Computed values

A 2D sheet of Te2Se (bilayer, parallel stacking, Te over Te) was studied in r2SCAN+rVV10 (remark: doubtful: a label or description may not fit the structure that was computed), where its calculated smallest direct gap equals 0.832 eV.
Within PBEsol, epsilon-HfH2 (space group I4/mmm) is found to have a volume of 8.4 Å³ per atom. Measurements on it find a volume of 8.79 Å³/atom (diffraction).
Within r2SCAN, Na4CeHo3S8 (space group #166) is found to have a formation energy of -2.13 eV per atom.
SnGeSTe (space group #6) (under uniaxial strain of +1.5% in the [010] direction) was studied in TM (remark: doubtful), where its electron effective mass equals 0.31 electron masses.
Within PET-OMat-S (machine-learned potential), YScCSe (space group #186) is found to have an elastic constant C44 of 72.21 GPa, a Poisson's ratio (Hill average) of 0.222, a longitudinal speed of sound in a polycrystal of 6.240 km/s, a transverse speed of sound in a polycrystal of 3.731 km/s and an elastic Debye temperature of 465.5 K.
BaCa3Te4 (space group P4/mmm) was studied in LDA, where its elastic Debye temperature equals 228.8 K.
ordered Mg0.5Hg0.5O (space group #15) was studied in r2SCAN, where its electron effective mass equals 0.49 electron masses.
Within r2SCAN, Sc2NiGa5 (space group #139) is found to have a field gradient Vzz (Sc) of -1.08 ×10²¹ V/m², a field gradient's asymmetry (Sc) of 0.23, a quadrupole coupling size (Sc) of 5.74 MHz, a highest NQR line (Sc) of 1.22 MHz, a field gradient Vzz (Ni) of 1.95 ×10²¹ V/m² and a field gradient's asymmetry (Ni) of 0.00.